| formula | symmetry | case | lab value | method | remark | result |
|---|---|---|---|---|---|---|
| perovskite CaH3Ni | - | - | - | r²SCAN | - | ρ 3.94 g/cm³; energy above the lowest-energy combination of other phases -49 meV/atom; energy of cohesion 3.27 eV atom⁻¹; DOS at EF 0.16 per eV per atom |
| hexagonal LiSbZn | - | element: Zn | - | r2SCAN+rVV10 | - | main component Vzz of the zinc EFG tensor 0.77 10²¹ V/m²; Zn quadrupolar asymmetry parameter ηQ 0.00; magnitude of CQ for ⁶⁷Zn 2.27 MHz; highest nuclear quadrupole resonance frequency for ⁶⁷Zn 0.68 MHz |
| GaAl2N3 | I-4m2 | - | - | GGA-PBEsol | without LO-TO splitting | ω_max(Γ) 765 cm⁻¹ |
| AlInO3 | R3c | (11-20)-oriented surface, 7.8-Å-thick slab | - | r²SCAN | - | surface ionization potential (IP) 6.8 eV |
| C40 NbSi2 | - | - | volume 14.60 Å³/atom (diffraction) | r2SCAN+rVV10 | - | volume per atom 14 Å^3/atom |
| Ge2SbScTe5 | P3m1 | - | - | rev-vdW-DF2 | - | calculated band gap 0.4 eV |
| ordered GaSe0.25S0.75 | Cm | 2D slab, 2-layer | - | PBE+D3(BJ) | - | energy of cleavage 0.3 J/m2 |
| FeO5Sr4 | Pmmm | - | - | r2SCAN+U | - | max. atomic moment 3.30 μ_B; magnetization 0.00 T; lowest energy among non-FM spin configurations, referenced to FM -116 meV per magnetic atom |